DFT results

Crystal & Symmetry & System & Theory & Remark & Result & measured \\
\hline
Ho$_6$Ni$_2$Ga & #71 & - & r2SCAN & 4f moments left out & magnetic moment 0.00 μB/atom & - \\
I4/mcm Ba3SiO5(112) on F-43m BeSe(110) & - & - & r2SCAN+rVV10 & - & work of separation 0.247 J/m²; shortest distance across 3.18 Å; interface dipole -0.854 eV & - \\
Si$_5$C & #156 & - & SCAN+rVV10 & - & calculated band gap 0.00 eV & - \\
Mg$_3$FeO$_4$ & #12 & - & r2SCAN+U & - & electron density of states mass 0.39 m_e; effective density of conduction states at 300 K 6.2e+18 per cm³; distance to the next conduction band of its spin 0.15 eV; hole mass 20 m_e; hole density of states mass 16 m_e; effective density of valence states at 300 K 1.6e+21 per cm³ & - \\
V$_2$CoPt$_6$ & #69 & - & r2SCAN & - & magnetic moment 0.00 μB/atom & - \\
LaCoNi$_4$ & #65 & - & r2SCAN + SOC & - & spin magnetisation 0.43 T & - \\
Ni3HgAl2 & P4/mmm & - & PET-OMat-S (machine-learned potential) & - & shear modulus (Hill average) 52.36 GPa; Young's modulus (Hill average) 139.5 GPa; elastic constant C11 178.4 GPa; elastic constant C12 127.4 GPa; elastic constant C13 112.2 GPa; elastic constant C33 185.9 GPa & - \\
Ba$_4$Nb$_2$O$_9$ & #176 & - & r2SCAN & - & bulk over shear modulus 2.43; longitudinal sound speed 4.78 km/s; transverse sound speed 2.47 km/s; mean sound speed 2.76 km/s; Debye temperature 316 K; minimum lattice thermal conductivity 0.80 W/(m K) & - \\
C3H5N9 & P-1 & +1.5% biaxial strain in the (001) plane & r2SCAN+D3(BJ) & - & volume 9.7 Å³/atom & unstrained C3H5N9 (P-1): volume 9.92 Å³/atom (150 K, diffraction) \\
Ca$_4$ScAsS$_4$ & #139 & - & derived from the RPA on formation and cohesion (on r2SCAN's orbitals) & - & heat of formation per weight by the RPA 5.211 kJ/g & - \\
Sr$_2$RuCuN & #123 & - & r2SCAN & - & resistivity times mean free path along worst axis 54.7 ×10⁻¹⁶ Ω m² & - \\
PbSn$_2$As$_2$ & #166 & - & r2SCAN+rVV10 & - & mean Bader basin volume (Pb) 26.1 Å³; mean Bader basin volume (Sn) 25.2 Å³; mean Bader basin volume (As) 27.4 Å³ & - \\
La$_6$Nd$_4$Ir$_{23}$ & #12 & - & r2SCAN & - & volume 18.8 Å³/atom & - \\
WMn$_3$C & #221 & - & r2SCAN & - & volume 11.0 Å³/atom & - \\
mercury telluride & #194 & - & LDA & - & volume 32.3 Å³/atom & HgTe (F-43m): volume 34.01 Å³/atom (diffraction) \\
Ag2GeTeS2 & Imm2 & - & r2SCAN+rVV10 and r2SCAN & - & electron Frohlich coupling 0.231; electron polaron binding 5.1 meV; electron polaron mass 0.11 m_e; hole Frohlich coupling 0.444; hole polaron binding 9.5 meV; mean longitudinal polar phonon 23 meV & - \\